Calculations on K3TlU2Te6 [C2/m] with r2SCAN+rVV10 shifted to the HSE06 gap yield a long-wavelength index of refraction of 2.68, an electronic dielectric constant of 7.17, a refractive index n (λ = 589 nm) of 2.95, a long-wavelength refractive-index anisotropy of 0.479, a birefringence (λ = 589 nm) of 0.479 and a direct optical absorption onset E_onset at 1 μm⁻¹ of 1.26 eV.
Calculations on Tl3MgCd2F9 [P-3m1] with r2SCAN shifted to the HSE06 gap yield a long-wavelength index of refraction of 1.76, an electronic dielectric constant of 3.11, a refractive index n (λ = 589 nm) of 1.80, a long-wavelength refractive-index anisotropy of 0.001, a birefringence (λ = 589 nm) of 0.001 and an Abbe number (νd) of 34.
Calculations on Cs7Fe4F15 [P2_1/c] with r2SCAN+U shifted to the HSE06 gap yield a long-wavelength index of refraction of 1.55, an electronic dielectric constant of 2.41, a refractive index n (λ = 589 nm) of 1.56, a long-wavelength refractive-index anisotropy of 0.006, a birefringence (λ = 589 nm) of 0.007 and an Abbe number (νd) of 63.
Calculations on Li2FeTeO6 [P1] with r2SCAN+U shifted to the HSE06 gap yield a long-wavelength index of refraction of 2.67, an electronic dielectric constant of 7.15, a refractive index n (λ = 589 nm) of 3.18, a long-wavelength refractive-index anisotropy of 0.767, a birefringence (λ = 589 nm) of 1.525 and a direct optical absorption onset E_onset at 1 μm⁻¹ of 1.57 eV.
With r2SCAN shifted to the HSE06 gap, we obtain for LuCu2O4 [I4_1/a] a long-wavelength index of refraction of 2.63, an electronic dielectric constant of 6.94, a refractive index n (λ = 589 nm) of 3.64, a long-wavelength refractive-index anisotropy of 0.589, a birefringence (λ = 589 nm) of 0.762 and a direct optical absorption onset E_onset at 1 μm⁻¹ of 1.89 eV.
Calculations on C7H5N5O3 [Pnma] with r2SCAN+rVV10 shifted to the HSE06 gap yield a long-wavelength index of refraction of 2.01, an electronic dielectric constant of 4.02, a refractive index n (λ = 589 nm) of 2.35, a long-wavelength refractive-index anisotropy of 0.904, a birefringence (λ = 589 nm) of 1.554 and a direct optical absorption onset E_onset at 1 μm⁻¹ of 2.45 eV.
With r2SCAN+rVV10 shifted to the HSE06 gap, we obtain for CsRb2At3 [P-3m1] a long-wavelength index of refraction of 1.78, an electronic dielectric constant of 3.17, a refractive index n (λ = 589 nm) of 1.83, a long-wavelength refractive-index anisotropy of 0.002, a birefringence (λ = 589 nm) of 0.002 and an Abbe number (νd) of 21.
Calculations on CaAg2TiF8 [P2/m] with r2SCAN shifted to the HSE06 gap yield a long-wavelength index of refraction of 1.62, an electronic dielectric constant of 2.64, a refractive index n (λ = 589 nm) of 1.66, a long-wavelength refractive-index anisotropy of 0.076, a birefringence (λ = 589 nm) of 0.095 and an Abbe number (νd) of 20.
Calculations on ordered Rb0.5Li0.5PuS2 [Cmcm] with r2SCAN shifted to the HSE06 gap yield a long-wavelength index of refraction of 2.37, an electronic dielectric constant of 5.61 and a refractive index n (λ = 589 nm) of 2.45.
Calculations on CsBBr3 [Pnnm] with r2SCAN+rVV10 shifted to the HSE06 gap yield a long-wavelength index of refraction of 1.82, an electronic dielectric constant of 3.30, a refractive index n (λ = 589 nm) of 1.85, a long-wavelength refractive-index anisotropy of 0.067, a birefringence (λ = 589 nm) of 0.072 and an Abbe number (νd) of 37.
Calculations on Tl3PbCd2F9 [P-3m1] with r2SCAN shifted to the HSE06 gap yield a long-wavelength index of refraction of 1.77, an electronic dielectric constant of 3.12, a refractive index n (λ = 589 nm) of 1.80, a long-wavelength refractive-index anisotropy of 0.006, a birefringence (λ = 589 nm) of 0.005 and an Abbe number (νd) of 30.
With r2SCAN shifted to the HSE06 gap, we obtain for Na2[B(OH)4]Cl [P4/nmm] a long-wavelength index of refraction of 1.52, an electronic dielectric constant of 2.31, a refractive index n (λ = 589 nm) of 1.53, a long-wavelength refractive-index anisotropy of 0.006, a birefringence (λ = 589 nm) of 0.006 and an Abbe number (νd) of 71. Experimentally, Na2[B(OH)4]Cl (P4/nmm) has a refractive index of 1.519 (at 589 nm, in the basal plane).
With r2SCAN shifted to the HSE06 gap, we obtain for Li2Mg3F8 [Cmce] a long-wavelength index of refraction of 1.35, an electronic dielectric constant of 1.83, a refractive index n (λ = 589 nm) of 1.36, a long-wavelength refractive-index anisotropy of 0.007, a birefringence (λ = 589 nm) of 0.007 and an Abbe number (νd) of 120.
Calculations on Cs3Sr2UO6 [C2/m] with r2SCAN+U shifted to the HSE06 gap yield a long-wavelength index of refraction of 1.88, an electronic dielectric constant of 3.54, a refractive index n (λ = 589 nm) of 1.92, a long-wavelength refractive-index anisotropy of 0.023, a birefringence (λ = 589 nm) of 0.020 and an Abbe number (νd) of 33.
Calculations on Rb2Tl2PbBr6 [C2/m] with r2SCAN shifted to the HSE06 gap+SOC yield a long-wavelength index of refraction of 1.99, an electronic dielectric constant of 3.95, a refractive index n (λ = 589 nm) of 2.10, a long-wavelength refractive-index anisotropy of 0.056, a birefringence (λ = 589 nm) of 0.093 and an Abbe number (νd) of 11.
With r2SCAN+rVV10 shifted to the HSE06 gap, we obtain for Yb(OH)2Cl [P2_1/m] a long-wavelength index of refraction of 1.78, an electronic dielectric constant of 3.16, a refractive index n (λ = 589 nm) of 1.80, a long-wavelength refractive-index anisotropy of 0.062, a birefringence (λ = 589 nm) of 0.067 and an Abbe number (νd) of 40.
Calculations on CsCaHF2 [P4/mmm] with r2SCAN shifted to the HSE06 gap yield a long-wavelength index of refraction of 1.59, an electronic dielectric constant of 2.53, a refractive index n (λ = 589 nm) of 1.61, a long-wavelength refractive-index anisotropy of 0.003, a birefringence (λ = 589 nm) of 0.003 and an Abbe number (νd) of 45.
With r2SCAN shifted to the HSE06 gap, we obtain for CePH [P6_3/mmc] a long-wavelength index of refraction of 4.49, an electronic dielectric constant of 20.2, a refractive index n (λ = 589 nm) of 3.02, a long-wavelength refractive-index anisotropy of 0.631, a birefringence (λ = 589 nm) of 0.069 and a direct optical absorption onset E_onset at 1 μm⁻¹ of 0.88 eV.
With r2SCAN shifted to the HSE06 gap, we obtain for Li3Ca2PaSe6 [C2/m] a long-wavelength index of refraction of 2.36, an electronic dielectric constant of 5.57, a refractive index n (λ = 589 nm) of 2.52, a long-wavelength refractive-index anisotropy of 0.025, a birefringence (λ = 589 nm) of 0.024 and an Abbe number (νd) of 9.9.
Calculations on RbBaRhH6 [F-43m] with r2SCAN shifted to the HSE06 gap yield a long-wavelength index of refraction of 1.88, an electronic dielectric constant of 3.53, a refractive index n (λ = 589 nm) of 1.93, an Abbe number (νd) of 24, a direct optical absorption onset E_onset at 1 μm⁻¹ of 4.31 eV and a computed offset of the absorption onset above the band gap of 0.07 eV.
Calculations on Hf2Pt2GaBi [I-42d] with r2SCAN shifted to the HSE06 gap yield a long-wavelength index of refraction of 4.12, an electronic dielectric constant of 17.0, a refractive index n (λ = 589 nm) of 5.26, a long-wavelength refractive-index anisotropy of 0.008, a birefringence (λ = 589 nm) of 0.063 and a direct optical absorption onset E_onset at 1 μm⁻¹ of 1.51 eV.
With r2SCAN shifted to the HSE06 gap, we obtain for KMgCoH6 [P312] a long-wavelength index of refraction of 1.72, an electronic dielectric constant of 2.97, a refractive index n (λ = 589 nm) of 1.76, a long-wavelength refractive-index anisotropy of 0.052, a birefringence (λ = 589 nm) of 0.059 and an Abbe number (νd) of 32.
With r2SCAN+rVV10 shifted to the HSE06 gap, we obtain for C5H8ClN3 [C2/m] a long-wavelength index of refraction of 1.80, an electronic dielectric constant of 3.25, a refractive index n (λ = 589 nm) of 1.86, a long-wavelength refractive-index anisotropy of 0.415, a birefringence (λ = 589 nm) of 0.497 and an Abbe number (νd) of 17.
With r2SCAN+rVV10 shifted to the HSE06 gap, we obtain for RbHg2F [Cmcm] a long-wavelength index of refraction of 2.75, an electronic dielectric constant of 7.57, a refractive index n (λ = 589 nm) of 3.60, a long-wavelength refractive-index anisotropy of 0.466, a birefringence (λ = 589 nm) of 1.176 and a direct optical absorption onset E_onset at 1 μm⁻¹ of 1.83 eV.